[DFT (r2SCAN)] ScOF (Pnma): shortest Sc–O distance = 2.10 Å, shortest Sc–F distance = 2.14 Å
[DFT (r2SCAN)] BeZn2Se3 (Imm2), on the lattice of BeZn2S3: lowest optical-branch frequency at the BZ center (negative for an imaginary mode) = 59.04 cm⁻¹, direction-averaged optical dielectric constant = 6.223, zero-frequency electronic refractive index (directional average) = 2.495; vs experiment: unstrained BeZn2Se3 (alloy, F-43m): refractive index = 2.4187 (ellipsometry in the visible)
[r2SCAN+rVV10 shifted to the HSE06 gap] C₁₂H₁₉NOZn (P-1, #2): direct absorption onset at α = 1 μm⁻¹ = 3.61 eV, calculated absorption onset relative to the band gap = 0.08 eV, direct absorption onset at α = 10 μm⁻¹ = 4.44 eV, direct absorption coefficient at 589 nm = 0.00 per μm, maximum theoretical PV efficiency for a 0.5-micrometer-thick absorber (direct absorption only) = 0.5 %
[DFT (r2SCAN)] AmAsO4 (I41/a): phonon cut-off frequency ν_max = 859 cm⁻¹, frequency of the highest longitudinal optical (LO) mode at the Γ point = 858 cm⁻¹, arithmetic mean of the phonon frequencies = 375 cm⁻¹, TD derived from the average phonon frequency = 719 K, width of the largest phonon bandgap = 221 cm⁻¹, E_ZPE = 69.7 meV atom⁻¹
[phonons alone in r2SCAN, at 300 K] ScTiN2 (R-3m), spin-orbit: if heavy: phonon-limited electrical resistivity at room temperature (r2SCAN, including any spin-orbit correction) = 14.99 uOhm cm, r2SCAN electron mean free path at room temperature, including any spin-orbit correction = 6.9 nm
[r2SCAN+rVV10] Sr₆Bi₂PS (P2₁/c, #14): total spin moment M_spin with spin–orbit coupling (SOC) = 0.97 μB per formula unit
[PET-OMAD-S (machine-learned potential)] Zn₄AsPN₆ (Cm, #8), +2% (010) biaxial strain: strain energy per atom = 8.849 meV atom⁻¹, average of the two in-plane principal stresses (tension taken as positive) = 6.416 GPa
[DFT (r2SCAN)] CaLa₄Co₂ (P-1, #2): shortest La–Co distance = 2.43 Å, shortest Ca–La distance = 3.87 Å
[DFT (r2SCAN)] LiDy₂CuO₂Se₂ (P-4m2, #115): CB1–CB2 separation = 0.03 eV, hole effective mass = 0.99 m₀, effective hole mass for density of states calculations = 2.9 m₀, VB effective density of states at room temperature = 1.3e+20 per cm³
[r2SCAN+rVV10 with HSE06 band edges] orthorhombic CuSe₂(001) contact to hexagonal GaN(10-10), coincidence cell 2 (remark: this method failed a lab check: a barrier's change between two metals on one substrate): n-type Schottky barrier = 1.33 eV, p-type Schottky barrier = 1.87 eV
[a dielectric-dependent hybrid with spin–orbit coupling] K0.5Na0.5TaO3/YAl0.5Sc0.5O3 on SrTiO3(001): VBO (K₀.₅Na₀.₅TaO₃ − YAl₀.₅Sc₀.₅O₃) = -0.085 eV, calculated band gap of K₀.₅Na₀.₅TaO₃ = 4.009 eV, calculated band gap of YAl₀.₅Sc₀.₅O₃ = 6.756 eV
[DFT (PBEsol)] Cd₄TeSe₃ (P-43m, #215): average lattice thermal conductivity at room temperature = 5.206 W/(m·K), mean phonon thermal conductivity κph at room temperature, excluding phonon-isotope scattering = 5.287 W/(m·K)
[DFT (r2SCAN)] Ba₃Hf₂TiO₉ (P-3m1, #164): cell volume per atom = 13.9 Å³ per atom
[PBE+D3] CaTe₂O₅ (P2₁/c, #14): length of lattice vector a = 9.418 Å, cell parameter along the b axis = 5.688 Å, unit-cell edge length c = 11.107 Å, lattice parameter β = 115.28 deg
[DFT (r2SCAN)] CeZnIn (P6₃/mmc, #194): ωp = 1.80 eV, root-mean-square Fermi velocity = 2.91 ×10⁵ m/s, electrical resistivity times electron MFP = 51.0 ×10⁻¹⁶ Ω m², smallest intraband plasma frequency = 1.62 eV, largest principal value of ωp = 1.88 eV, ρλ product along the best axis = 50.2 ×10⁻¹⁶ Ω m²
[DFT (r2SCAN)] BaPt₅Au₇ (Imm2, #44): Im ε_inter at ħω = 0.5 eV = 92, Im ε_inter at ħω = 0.75 eV = 48, Im ε_inter at ħω = 1 eV = 36, Im ε_inter at ħω = 1.25 eV = 29, Im ε_inter at ħω = 1.5 eV = 22, Im ε_inter at ħω = 2 eV = 16
[DFT (PBEsol)] Ta₃Nb₅ (P4/mmm, #123): cell volume per atom = 17.6 Å³ per atom
[DFT (r2SCAN)] Hf₅MnSn₂ (I4/mcm, #140): N_5d(EF) of Hf in states/(eV·Hf atom) = 0.69, N_3d(EF) of Mn in states/(eV·Mn atom) = 0.49, N_5s(EF) of Sn in states/(eV·Sn atom) = 0.012, N_5p(EF) of Sn in states/(eV·Sn atom) = 0.12
[DFT (r2SCAN)] Ba₂ZnB₂S₆ (C2/m, #12) (remark: elastically unstable): elastic modulus c44 = -3.8 GPa, elastic modulus c55 = 9.2 GPa, elastic modulus c66 = 23.0 GPa, elastic modulus c15 = -1.4 GPa, elastic modulus c25 = -0.4 GPa, elastic modulus c35 = -2.1 GPa
[DFT (r2SCAN)] Li2MgMo6Se8 (P1): heat of formation = -0.85 eV atom⁻¹
[r2SCAN+rVV10] AgVP2S6 (P2/c): effective mass of electrons = 5.20 m₀
[DFT (PBEsol)] tetradymite-type Bi₂Se₂Te, rhenium at the bismuth position (ReBi), 1/14 substitution: cell spin magnetic moment = 2 Bohr magnetons, largest atomic spin magnetic moment = 1.481 Bohr magnetons
[DFT (r2SCAN)] Sr3Au4Si2 (C2/m): EFG tensor eigenvalue Vzz for Si = 0.55 ×10²¹ V/m²
[hybrid DFT (HSE06)] magnesium orthovanadate (Mg₃V₂O₈) (Cmce, #64), Mg 2p3/2 XPS peak: binding energy relative to the valence band maximum = 46.71 eV